DFT results

With r²SCAN+rVV10, we obtain for HgCs₂Te (space group Fm3̄m, No. 225) a G of 7 GPa and a Young's modulus of 19 GPa.
With r²SCAN + spin-orbit coupling, we obtain for In₄BiAgS₈ (space group R3m, No. 160) (remark: The undoped crystal's own electrons and holes change the coefficient by 10 μV/K or more up to 10¹⁸ per cm³ at 300 K, up to 10¹⁹ at 600 K and up to 10²⁰ at 900 K, and the second set's often at heavier doping and lower temperature too. Those values, of which some even have their sign reversed, hang on the gap, and on giving electrons and holes the same relaxation time. r2SCAN usually makes a gap too narrow. HSE06 gives these bands a gap of 0.66 eV) a S (undoped, τ ∝ 1/DOS, 300 K) of -518 μV/K, a S (undoped, τ ∝ 1/DOS, 600 K) of -261 μV/K and a S (undoped, τ ∝ 1/DOS, 900 K) of -184 μV/K.
With DFT (r2SCAN), we obtain for NiPa₂B₁₀ (space group Pbam, No. 55) a heat of formation of -0.57 eV/atom.
Calculations on Vac_Sr in BiSr₄I₅ (space group C2/m, No. 12) (site 4i at 0.17 0 0.11) with r²SCAN+rVV10 with HSE06 band edges (remark: further charges may be stable) yield a ZPL position for electron capture by a center of charge -1 of 0.90 eV, a structural relaxation energy after a defect of charge -1 captures an electron of 0.38 eV, a mean phonon energy of the q → q − 1 electron-capture transition with q = -1 of 15 meV, a lower limit on the Huang–Rhys factor for electron capture by a center of charge -1 of 24.9, a classical barrier height Eb for radiationless electron capture at defect charge -1 of 0.18 eV and a free-to-bound emission peak (radiative electron capture, initial q = -1) of 0.52 eV.
With DFT (r2SCAN), we obtain for EuGeSbO₆ (space group P312, No. 149) a per-atom electron population of the occupied O(2p) states of 5.0 and a mean energy of the filled oxygen 2p states measured from the valence band edge of -2.28 eV.
With HSE12s, we obtain for CuUP₂ (space group I4/mmm, No. 139) (+4.5% biaxial strain in the (001) plane, other dimensions held) a magnetic moment of 0.51 μ_B/atom. As measured, CuUP2 (I4/mmm) has a net moment of 0.245 μB/atom (by magnetic measurements, on a single crystal).
With hybrid DFT (HSE06), we obtain for K₂FrI₃ (space group P3̄m1, No. 164) a calculated E_gap of 4.69 eV.
Calculations on VPd6Au5 (space group Cmmm) with DFT (r2SCAN) yield an average QTAIM atomic volume of V of 10.2 Å^3, an average QTAIM atomic volume of Pd of 15.5 Å^3 and an average QTAIM atomic volume of Au of 17.5 Å^3.
With r²SCAN+rVV10, we obtain for C₅H₄O₃ (space group P2₁2₁2₁, No. 19) a heat of formation of -0.46 eV/atom.
Calculations on YPtZn (space group Cmcm) with DFT (r2SCAN) yield an elastic constant C44 of 43.0 GPa, an elastic constant C55 of 63.4 GPa and an elastic constant C66 of 42.7 GPa.
With r²SCANh, we obtain for wurtzite-stannite SnZnCu₂S₄ a heat of formation of -0.61 eV/atom. In the lab, SnZnCu2S4 (I-4) shows a formation enthalpy of -468 kJ/mol, or -0.606 eV per atom (at 298 K, by reaction calorimetry from simple sulphides).
Calculations on Vac_Zn in defect chalcopyrite Ga₂ZnTe₄ (space group I4̄, No. 82) with r²SCAN+rVV10 with HSE06 band edges yield a number of unpaired spins in charge state 0 of 2, a number of unpaired spins in charge state -1 of 1 and a number of unpaired spins in charge state -2 of 0.00.
With DFT (r2SCAN), we obtain for Y3Al2 (space group P42/mnm) a u_rms of Y along c at 298 K of 0.092 angstrom, an Y RMS displacement ⊥ c at 298 K of 0.093 angstrom, a u_rms of Al along c at 298 K of 0.102 angstrom and an Al RMS displacement ⊥ c at 298 K of 0.092 angstrom.
Calculations on Ga₅IrZr₃ (space group P6̄2m, No. 189) with DFT (r2SCAN) yield a Ga–Ga nearest-neighbor distance of 2.56 angstrom, a dNN(Ir–Ga) of 2.61 angstrom and a dNN(Zr–Ir) of 2.74 angstrom.
With DFT (r2SCAN), we obtain for Cu8AuSe6 (space group R-3) a selenium electric field gradient (Vzz) of 13.5 ×10²¹ V/m² and an EFG asymmetry parameter η at the Se site of 0.64.
Calculations on BiAg₂SrF₈ (space group P1̄, No. 2) with DFT (r2SCAN) yield a N(EF) including spin-orbit coupling of 0.52 per eV per atom.